formula; symmetry; case; method; remark; result; lab value
cubic Zr3CdH; Pm-3m; -; DFT-r2SCAN; -; formation energy -0.26 eV per atom; -
AlSb(110)/NbSi2 interface; -; -; r²SCAN with HSE06 band edges; "this method failed a lab check: a barrier's change between two contacts on one III–V crystal; this method failed a lab check: a barrier's change between two nitrides or other such compounds on Si or Ge"; "electron barrier 0.92 eV; hole barrier 0.65 eV"; -
SrIr2Sb2; C2/m; -; DFT-r2SCAN; -; "electrons per atom (filled shells, Ir 5d) 8.4; band centre from the Fermi level (filled shells, Ir 5d) -2.66 eV; electrons per atom (filled shells, Sb 5s) 1.7; band centre from the Fermi level (filled shells, Sb 5s) -10.16 eV; electrons per atom (filled shells, Sb 5p) 3.5; band centre from the Fermi level (filled shells, Sb 5p) -4.11 eV"; -
tetragonal SrMg2Ir2B; P4/mmm; -; DFT-r2SCAN; -; formation energy -0.42 eV per atom; -
orthorhombic Ca2CdSe3; Immm; -; DFT-PBEsol; without LO-TO splitting; highest zone-center phonon frequency 279 cm⁻¹; -
orthorhombic YZr5Si5O20(PO4); C222; -; DFT-r2SCAN; -; "hole mass (along b) 2.2 m_e; hole mass (along a) 8.4 m_e"; -
cubic NiRhCuAl; F-43m; -; DFT-r2SCAN; -; "colour CIELAB (L*) 79; colour CIELAB (a*) 1; colour CIELAB (b*) 1; colour CIELAB (C*) 1"; -
orthorhombic silver tetrathiophosphate (Ag3PS4); Pmn21; -; DFT-HSE06; -; "computed least direct gap 2.21 eV; density 4.56 g/cm³; energy above competing phases -30 meV/atom"; band gap 2.43 eV (powder, diffuse reflectance)
hexagonal tungstic oxide; P6/mmm; -; DD-PBE0; -; computed smallest direct gap 2.286 eV; WO3 (P21/c): smallest direct gap 3.5 eV (direct optical gap, photoelectrochemical)
monoclinic Ti4Ni3Pd2; C2/m; -; DFT-r2SCAN; -; elastic constant (C46) 8.5 GPa; -
AlN(10-10) (P63mc) on a SrAu2O4(100) (I41/a) substrate; -; -; r²SCAN+rVV10 with HSE06 band edges; -; "valence offset (film less substrate) 0.493 eV; conduction offset (film less substrate) 3.01 eV"; -
cubic CoPtZn2; Fm-3m; -; DFT-r2SCAN; -; net magnetic moment 0.00 μB per atom; -
tetragonal CsLiMnTe2; I-4m2; (001) in-plane biaxial strain of +0.8%; DFT-PBEsol; not the ground state; net magnetic moment 1.00 μB per atom; -
orthorhombic GaSbS3; Pnma; Sb-121 Moessbauer spectrometry; r²SCAN+rVV10; -; "isomer shift against InSb (Sb) -5.98 mm/s; quadrupole coupling (Sb) 10.92 mm/s; field gradient Vzz (Sb) -24.9 ×10²¹ V/m²; field gradient's asymmetry (Sb) 0.09"; -
triclinic C14H11LiO4; P-1; -; r²SCAN+rVV10; -; volume 9.6 Å³ per atom; -
Sc2AsPO6; R3m; -; HSE06+BSE; -; "binding energy of the lowest direct exciton 1.147 eV; energy of the lowest bright exciton 3.862 eV; refractive index at 589 nm with excitons 2.026"; -
orthorhombic InSiP3; Pnma; germanium-on-phosphorus substitution (GeP), Wyckoff 8d, x = 0.1, y = 0.07, z = 0.59; r²SCAN with HSE06 band edges; -; "transition level above valence band (0/-1) 0.02 eV; transition level below conduction band (0/-1) 0.49 eV"; -
orthorhombic TiSiGe; Amm2; (010) in-plane biaxial strain of +1.5%; DFT-PBEsol; -; volume 15.1 Å³ per atom; -
MgAgCd2; Pmmn; -; DFT-r2SCAN; -; "colour CIELAB (L*) 91; colour CIELAB (a*) -1; colour CIELAB (b*) -2; colour CIELAB (C*) 2"; -
tetragonal CuYTe2; I-42d; -; DFT-PBEsol; -; "hole mass (harmonic mean over directions) 1.477 m_e; elastic constant C11 58.98 GPa; elastic constant C12 44.55 GPa; elastic constant C13 44.92 GPa; elastic constant C33 46.14 GPa"; -
Ba2ZnGe2O7; P-421m; -; DFT-r2SCAN; -; "elastic constant (C11) 131 GPa; elastic constant (C12) 66.8 GPa; elastic constant (C13) 58.1 GPa; elastic constant (C33) 127 GPa; elastic constant (C44) 35.3 GPa; elastic constant (C66) 41.7 GPa"; -
tetragonal VNi2Cu; P4/mmm; -; DFT-r2SCAN; -; "magnetisation 0.049 T; spin polarisation at Fermi level -18 %"; -
MgAl2S4; R-3m; Mg vacancy; r²SCAN+rVV10 with HSE06 band edges; further charges may be stable; "unpaired electrons (charge +1) 1; unpaired electrons (charge 0) 0.00; unpaired electrons (charge -1) 1; unpaired electrons (charge -2) 0.00"; -
Cu2UO2(AsO4)2; C2/m; -; DFT-r2SCAN; -; "electron mass (along b) 2.1 m_e; electron mass (along c) 5.5 m_e"; -